| compound | symmetry | case | expt. | functional | remark | result |
|---|---|---|---|---|---|---|
| Na₂Tl₃InBr₆ | No. 12 | - | - | r2SCAN+rVV10 | - | mean electron mass 0.40 electron masses |
| GaPSe₂S₂ | No. 16 | (013) face | - | r2SCAN meta-GGA | may be polar | surface energy 0.2 J/m² |
| VPS₄ | No. 2 | - | - | r2SCAN+rVV10 | - | largest spin moment within a sphere 1.80 μB |
| Sr₂CaInN | No. 123 | - | - | r2SCAN+rVV10 | - | absorption of a small sphere in water (400 to 700 nm) 16 μm²/μm³; absorption of a small sphere in water (700 to 1350 nm) 11 μm²/μm³ |
| GaSiPS | No. 156 | - | - | r2SCAN+rVV10 | - | mean phonon frequency (Ga) 179 cm-1; mean phonon frequency (Si) 346 cm-1; mean phonon frequency (P) 293 cm-1; mean phonon frequency (S) 272 cm-1 |
| BaTiSiO₅ | No. 15 | - | - | r2SCAN shifted to the HSE06 gap | - | refractive index at long wavelengths 1.99; electronic permittivity 3.95; refractive index at 589 nm 2.05; birefringence at long wavelengths 0.194; birefringence at 589 nm 0.223; Abbe number 22 |
| Fe53Ni | R32 | - | - | r2SCAN meta-GGA | - | net moment 2.7 μB per atom |
| Ni3Si | Pm-3m | - | - | DFT-LDA | - | lowest optical phonon at the zone centre (negative if imaginary) 212.4 cm⁻¹ |
| Ga₂Te₅ | No. 9 | - | - | r2SCAN+SOC | The undoped crystal's own electrons and holes change the coefficient by 10 μV/K or more up to 10¹⁹ per cm³ at 900 K, and the second set's often at heavier doping and lower temperature too. Those values hang on the gap, and on giving electrons and holes the same relaxation time. r2SCAN usually makes a gap too narrow. HSE06 gives these bands a gap of 1.11 eV | undoped carriers of each sign (600 K) 3.1e+16 per cm³; undoped carriers of each sign (900 K) 1.1e+18 per cm³ |
| RbYbP₄O₁₂ | No. 14 | - | - | r2SCAN meta-GGA | - | sizes of spin moments (with spin-orbit coupling, Yb) 0.89 μB; net spin moment (with spin-orbit coupling) 0.92 μB per formula unit |
| Zr₃Nb₄Zn₂ | No. 139 | spin-orbit: if heavy | - | r2SCAN with the coupling to phonons | - | Sommerfeld coefficient γ in r2SCAN, with any correction for spin-orbit coupling 37.55 mJ/(mol K²) |
| MoPd2Pt3 | Cmmm | - | - | r2SCAN meta-GGA | - | states at Fermi level with spin-orbit coupling 0.78 per eV per atom |
| VOBr₂ | No. 71 | 2D sheet, 3 layers | - | r2SCAN+D3(BJ) | - | cleavage energy 0.3 J/m² |
| CaY₂Cu₂ | No. 127 | - | - | r2SCAN meta-GGA | - | mean Bader basin volume (Ca) 17.6 Å³; mean Bader basin volume (Y) 21.1 Å³; mean Bader basin volume (Cu) 30.7 Å³ |
| Ag₃AuSe₂ | No. 155 | - | Ag3AuSe2 (I4132): formation enthalpy -0.133 eV per atom (at 298 K, by galvanic cell measurements) | r2SCAN-L | doubtful: it includes the strain energy of another functional's geometry | energy of formation -0.1 eV per atom |
| SnO₂ | No. 61 | +1% biaxial strain in the (001) plane | - | CAM-B3LYP | doubtful: this method may have relaxed the cell to another structure than the given one | lowest optical phonon at the zone centre (negative if imaginary) 70.10 cm⁻¹ |
| La₂PdGa₂ | No. 12 | - | - | r2SCAN meta-GGA | - | field gradient Vzz (Pd) 15.2 ×10²¹ V/m²; field gradient's asymmetry (Pd) 0.17; quadrupole coupling size (Pd) 243 MHz; highest NQR line (Pd) 72.5 MHz |
| Zr₄V₄SiGe₃ | No. 107 | - | - | PET-MAD-S 1.6 (machine-learned potential) | without LO-TO splitting | top optical phonon 344 cm⁻¹ |
| Tl₂NiAsF₆ | No. 2 | - | - | r2SCAN+U shifted to the HSE06 gap | - | calculated onset above band gap 0.25 eV; onset of direct absorption at 10 per μm 2.25 eV; direct absorption at 589 nm 0.00 per μm; efficiency of an ideal solar cell 0.5 μm thick by direct absorption 4.8 % |
| black ZnP₂ | - | - | - | r2SCAN+SOC | The undoped crystal's own electrons and holes change the coefficient by 10 μV/K or more up to 10¹⁸ per cm³ at 900 K, and the second set's often at heavier doping and lower temperature too. Those values hang on the gap, and on giving electrons and holes the same relaxation time. r2SCAN usually makes a gap too narrow. HSE06 gives these bands a gap of 1.45 eV | undoped Seebeck coefficient (600 K) 12 μV/K; undoped Seebeck coefficient (900 K) 7 μV/K |
| MgHgZn₂Se₄ | No. 121 | - | - | r2SCAN+rVV10 | - | elastic constant (C11) 73.5 GPa; elastic constant (C12) 50.4 GPa; elastic constant (C13) 51.1 GPa; elastic constant (C33) 80.2 GPa; elastic constant (C44) 28.0 GPa; elastic constant (C66) 30.7 GPa |
| tetragonal BaSrTi₂O₆ (110) [perovskite (100)]/hexagonal CuScO₂ (11-20) heterostructure | - | - | - | r2SCAN+rVV10 with HSE06 band edges | - | valence offset (film less substrate) -1.43 eV; conduction offset (film less substrate) -1.78 eV |
| NiInSb | F-43m | - | - | r2SCAN meta-GGA | - | shear modulus 37.7 GPa; Young's modulus 99.7 GPa; Poisson ratio 0.32; density 8.15 g/cm³; hydrostatic bulk modulus 93.8 GPa; universal anisotropy index 0.12 |
| NiSb2O4 | P42/mbc | - | - | PBEsol+DMFT at 600 K, paramagnetic | - | largest instantaneous local moment along one axis by DMFT 1.91 μB; paramagnet's largest lasting local moment along one axis by DMFT 1.88 μB; gap of the paramagnet by DMFT 2.91 eV |
| LaMg₅Ru₂ | No. 138 | - | - | r2SCAN meta-GGA | - | volume 21 Å³ per atom |
| Nb₄CoNi | No. 124 | spin-orbit: if heavy | - | r2SCAN with the coupling to phonons | - | Sommerfeld coefficient γ in r2SCAN, with any correction for spin-orbit coupling 21.68 mJ/(mol K²) |
| amorphous Al-Si-Ti-O (cation ratio Al:Si:Ti = 63:32:5) | - | - | - | r2SCAN+rVV10 | a learned potential made the glass | harmonic heat capacity (100 K) 0.241 J/(g K); harmonic heat capacity (150 K) 0.404 J/(g K); harmonic heat capacity (200 K) 0.547 J/(g K); harmonic heat capacity (250 K) 0.665 J/(g K); harmonic heat capacity (300 K) 0.761 J/(g K); harmonic heat capacity (400 K) 0.898 J/(g K) |
| NbV2Pt | P42/mmc | - | - | r2SCAN meta-GGA | - | volume 15 Å³ per atom |
| MgRuRhSn | No. 216 | - | - | r2SCAN meta-GGA | - | interband ε2 (0.5 eV) 21; interband ε2 (0.75 eV) 11; interband ε2 (1 eV) 8.6; interband ε2 (1.25 eV) 8.9; interband ε2 (1.5 eV) 13; interband ε2 (2 eV) 16 |
| SrAl₂As₂ | No. 10 | - | - | r2SCAN meta-GGA | - | energy of formation -0.8 eV per atom |
| BiMoO₄Cl | No. 12 | - | - | r2SCAN meta-GGA | - | field gradient Vzz (Bi) -16.3 ×10²¹ V/m²; field gradient's asymmetry (Bi) 0.46; quadrupole coupling size (Bi) 166 MHz; highest NQR line (Bi) 27.2 MHz; field gradient Vzz (Mo) 2.72 ×10²¹ V/m²; field gradient's asymmetry (Mo) 0.76 |
| Mn₂Co₂GeSi | No. 26 | transition: Curie | - | r2SCAN linear response | - | mean-field Curie temperature by linear response 938 K; Curie-Weiss temperature by linear response 585 K; magnon bandwidth by linear response 828 meV; spin-wave stiffness by linear response 201 meV Å² |